Calculated properties

r2SCAN meta-GGA run on Co1 N2 Th1 (P4/mmm) finished: E_form = -1.06 eV/atom
optB86b-vdW run on Ca1 Cl1 H1 O1 (P6_3mc) finished: magnetic moment per atom = 0.00 μB per atom
r2SCAN meta-GGA run on Ta3Ru4Rh2B6 (P1) finished: D_calc = 11.99 g cm⁻³, E_hull (compound itself excluded from the hull) = 13 meV atom⁻¹, cohesive energy = 7.04 eV/atom, DOS at the Fermi level = 0.44 per eV per atom
rigid-ion Morse (force field) run on LiNbO3-type MgTiO3 (remark: without LO-TO splitting) finished: highest optical phonon frequency at Γ = 822 cm⁻¹ [measured: MgTiO3 (R-3): highest zone-centre phonon 714 cm⁻¹ (powder, 293 K, Raman spectroscopy)]
r2SCAN+rVV10 run on Pb1 Se2 Sn1 Te1 (R3m), 2D sheet, 3-layer-thick film finished: energy of cleavage = 0.39 J/m²
r2SCAN+rVV10 run on As1 Bi1 Sn1 Te1 (R3m) finished: E_form = -0.14 eV/atom
PBE0 run on 15R-SiC finished: theoretical band gap = 3.61 eV [measured: band gap 3.0 eV (15R, indirect)]
r2SCAN+rVV10 run on H1 Rb1 S1 Si1(0 0 1) surface (P2_1/m) finished: γ_surf = 0.20 J/m²
PET-OMat-S+D3(BJ) (machine-learned potential) run on VRuSb (F-43m), on the lattice of NbRuSb finished: polycrystalline longitudinal sound velocity = 4.184 km s⁻¹, polycrystalline transverse sound velocity = 2.116 km s⁻¹, θ_D^el = 263.6 K
DFT (PBE) run on Li1 Mg1 Mn2 Te4 (I-4) finished: site magnetic moment (max.) = 4.06 Bohr magnetons, magnetisation μ_0M = 0.41 T, magnitude of the spin polarisation P at the Fermi energy = 100 %, energy advantage of parallel spin alignment over the best alternative arrangement = 7 meV per magnetic atom
r2SCAN meta-GGA run on Ga8 Np3 Rh3 (Imm2) finished: site magnetic moment (max.) = 3.68 Bohr magnetons, magnetisation μ_0M = 0.00 T, magnitude of the spin polarisation P at the Fermi energy = 0.0 %
DFT (PBEsol) run on Cu2 La1 (P6/mmm), under 5 GPa pressure finished: frequency of the lowest Γ-point optical mode (negative values denote imaginary frequencies) = 126.4 cm⁻¹
PBE+D3(BJ) run on ordered Zr0.5Ti0.5Se2 (P2/m), 2D sheet, 2-layer-thick film finished: energy of cleavage = 0.53 J/m²
r2SCAN, of the electrons alone, at long wavelengths run on Be1 F4 K1 Li1 (P6_3) finished: n_max − n_min = 0.004, refractive index = 1.343
r2SCAN meta-GGA run on Cr3 O8 V2 (P1) finished: theoretical band gap = 0.30 eV
DFT (PBEsol) run on CsAu (Pm-3m), -3.6% uniaxial strain along [001], other dimensions held finished: m_h* (harmonic average over directions) = 0.117 m₀, E_strain = 3.451 meV atom⁻¹, uniaxial stress (tension positive) = -0.838 GPa
DFT (PBEsol) run on Al2 Cu1 Ni1 (P4/mmm), ε_biax = +1% in the (100) plane, all other strains zero (remark: without LO-TO splitting) finished: highest optical phonon frequency at Γ = 343 cm⁻¹
PET-MAD-S 1.6 (machine-learned potential) run on zinc-blende AlP (F-43m), at 0.5 GPa finished: directionally averaged lattice thermal conductivity κ_L at room temperature = 118.6 W/(m K), average κ_L at room temperature (isotopically pure) = 118.6 W/(m K) [measured: AlP (zincblende, F-43m) at ambient pressure: thermal conductivity 90 W/(m K) (298 K)]
DFT (PBEsol) run on Nb3Tl (Pm-3n) finished: D_calc = 10.91 g cm⁻³, DOS at the Fermi level = 1.47 per eV per atom
DFT (PBEsol) run on AlBAs2 (R3m), -2.25% biaxial strain in the (0001) plane, other dimensions held finished: E_strain = 12.82 meV atom⁻¹, mean in-plane normal stress in the tension-positive convention = -5.223 GPa
r2SCAN meta-GGA run on MnP-type IrSi finished: D_calc = 12.95 g cm⁻³, E_hull (compound itself excluded from the hull) = -28 meV atom⁻¹, cohesive energy = 6.63 eV/atom, DOS at the Fermi level = 0.35 per eV per atom [measured: density 13.067 g/cm³ (MnP type, X-ray density)]
DFT (PBE) run on F2 Fe1 (P31m) finished: magnetic moment per atom = 0.00 μB per atom [measured: F2 Fe1 (amorphous): saturation moment per atom 1.3 μB (film, approximate; saturated at high field, below 21 K, magnetization)]
DFT (PBEsol) run on Ag (Fm-3m), ε_biax = +1.5% in the (001) plane, all other strains zero finished: ρ_0λ within the basal plane = 8.483 10⁻¹⁶ Ω m², ρλ along the c-axis = 8.516 10⁻¹⁶ Ω m², E_strain = 5.284 meV atom⁻¹, mean in-plane normal stress in the tension-positive convention = 3.374 GPa
DFT (PBEsol) run on Li (Im-3m), -4.5% biaxial strain in the (001) plane finished: DOS near E_F (about ±0.2 eV) = 0.493 states/eV per atom, mean carrier speed at the Fermi energy = 8.133 10⁵ m/s, Drude plasma energy ħω_p averaged over directions = 6.669 eV, unscreened plasma energy in the basal plane = 6.690 eV, Drude ħω_p (c-axis component) = 6.628 eV, direction-averaged ρλ = 9.436 10⁻¹⁶ Ω m² [measured: unstrained Li (Im-3m): plasma energy 6.4 eV (by fitting optical data), plasma energy 6.4 eV (Drude fit to optical data)]